{"compound": "Ag3As2O8", "space_group": "P2_1/c, #14", "method": "r²SCAN", "m*_DOS (electrons) [m₀]": 3.8, "effective conduction band density of states (300 K) [cm⁻³]": 1.9e+20, "CB1–CB2 separation within the CBM spin channel [eV]": 0.00, "energy separation to the opposite-spin conduction band minimum [eV]": 0.07, "effective mass of a hole (m*_h) [m₀]": 2.3, "valence band DOS mass [m₀]": 3.5}
{"compound": "thiospinel Rh2CuS4", "method": "r2SCAN+rVV10", "volume [Å³/atom]": 17, "experimental value": "volume = 16.76 Å³/atom (diffraction)"}
{"compound": "GaPtNi", "space_group": "P6_3/mmc, #194", "method": "r²SCAN", "C_abs/V of a small sphere in water (400–700 nm) [μm²/μm³]": 19, "C_abs/V of a small sphere in water (700–1350 nm) [μm²/μm³]": 4.6}
{"compound": "SnTa3", "space_group": "Pm-3n, #223", "method": "PBEsol + SOC", "(1/ρ)(dρ/dT) at room temperature [% per K]": 0.35, "ρ(77 K) [μΩ cm]": 36, "resistivity of a 8 nm nanowire along the most favorable of the three axes at room temperature [μΩ cm]": 180, "current-weighted average electron MFP ⟨ℓ⟩ at room temperature [nm]": 0.71, "τ_Drude (300 K) [fs]": 2.2, "electronic part of the thermal conductivity at room temperature derived from the electrical resistivity via the W–F law [W/(m K)]": 4.2}
{"compound": "Na3AuS2", "space_group": "R-3c", "method": "r²SCAN", "bulk modulus B [GPa]": 31}
{"compound": "In2Zn5S8", "space_group": "I-4m2, #119", "method": "PBEsol", "electron effective mass m* [m₀]": 0.17}
{"compound": "Y3PdO", "space_group": "Cmcm", "method": "r²SCAN", "bulk modulus B [GPa]": 90}
{"compound": "O-Zr glass (33.3 at.% Zr, balance O)", "system": "Sn atom occupying a Zr site (Sn_{Zr}), arithmetic mean over sites", "method": "HSE06", "remark": "this method failed its lab check; a learned potential made the glass", "effective Hubbard U in charge state -1 [eV]": -1.16}
{"compound": "PdUAs2", "space_group": "P4/nmm, #129", "method": "PBEsol", "majority-spin plasma energy [eV]": 1.3, "N(E_F) for majority spin [per eV per atom]": 1.11, "EPC constant λ (majority spin)": 0.22, "λ_tr (majority spin)": 0.24, "plasma frequency of the minority-spin carriers [eV]": 2.5, "N(E_F) for minority spin [per eV per atom]": 0.20}
{"compound": "AlNi4Ca2P3", "space_group": "P-4m2, #115", "method": "r²SCAN", "reflectivity at 450 nm [%]": 35, "reflectivity at 550 nm [%]": 44, "reflectivity at 633 nm [%]": 52, "reflectivity at 650 nm [%]": 52}
{"compound": "BePt8", "space_group": "I4/mmm, #139", "system": "compare: mixture", "method": "BEEF-vdW", "DFT formation energy E_form (BEEF-vdW) [eV per atom]": -0.112, "formation energy uncertainty from the BEEF-vdW ensemble [eV per atom]": 0.049, "ensemble spread of the energy of decomposition into competing phases [meV atom⁻¹]": 24, "share of ensemble functionals that energetically favor it over the mixture of competing phases [%]": 0.00}
{"compound": "Ni6TiSi", "space_group": "P4/mmm, #123", "method": "r²SCAN", "magnetic moment per atom [μB per atom]": 0.0}
{"compound": "SnCuP", "space_group": "P-6m2, #187", "system": "119Sn Mössbauer parameters", "method": "r²SCAN", "Sn isomer shift relative to CaSnO3 or SnO2 [mm/s]": 3.47, "Sn quadrupole splitting [mm/s]": -0.39, "main component V_zz of the EFG tensor at Sn [×10²¹ V/m²]": 4.68, "η_Q(Sn)": 0.00}
{"compound": "Pd3CuO4", "space_group": "Cmmm, #65", "method": "Meep, on r2SCAN+U", "extinction ratio of the wire grid at 365 nm [dB]": 19.0, "wire-grid polarizer transmittance at 365 nm [%]": 66}
{"compound": "In7Ba2Si", "space_group": "P-4m2, #115", "method": "r²SCAN", "average QTAIM charge of Ba [e]": 1.28, "average QTAIM charge of In [e]": -0.27, "average QTAIM charge of Si [e]": -0.69}
{"compound": "In3La4Ge", "space_group": "Pmm2, #25", "method": "r²SCAN", "single-crystal elastic constant C11 [GPa]": 89.0, "single-crystal elastic constant C12 [GPa]": 39.3, "single-crystal elastic constant C13 [GPa]": 29.5, "single-crystal elastic constant C22 [GPa]": 79.8, "single-crystal elastic constant C23 [GPa]": 34.4, "single-crystal elastic constant C33 [GPa]": 97.9}
{"compound": "ReBrCl3", "space_group": "Pbca", "method": "HSE06", "calculated E_g^dir [eV]": 2.48}
{"compound": "Sc4C3", "space_group": "I-43d, #220", "system": "biaxially strained by +0.5% in the (001) plane", "method": "r²SCAN", "calculated minimum direct band gap [eV]": 0.590}
{"compound": "cubic Co(110)/cubic Cu(110) stack, coincidence cell 3", "method": "r2SCAN+rVV10", "W_sep [J/m^2]": 4.64, "closest atomic contact across the interface [Å]": 2.47, "work function difference (Co minus Cu) [eV]": -0.0305}
{"compound": "PdCaCl6", "space_group": "P-31c, #163", "method": "r2SCAN+rVV10", "energy above the hull (EAH) [meV atom⁻¹]": 0.0, "cohesive energy per atom [eV per atom]": 3.23, "crystal density [g/cm3]": 2.88}
{"compound": "Al6NbTi", "space_group": "Cmme, #67", "method": "LDA (VWN)", "calculated energy gap [eV]": 0.0}
{"compound": "Y4LiS5", "space_group": "I4/m, #87", "method": "r²SCAN", "volume [Å³/atom]": 21}
{"compound": "FeLiO2", "space_group": "Pna2_1, #33", "method": "HSE06, on the structure from r2SCAN+U", "ε_∞": 3.85}
{"compound": "W2InAgO8", "space_group": "C2/c, #15", "system": "T = 600 K", "method": "r²SCAN", "v_median of heat carriers along the axis of smallest κ [km s⁻¹]": 1.6, "median lifetime of heat-carrying phonons along the direction of lowest thermal conductivity [ps]": 5.2}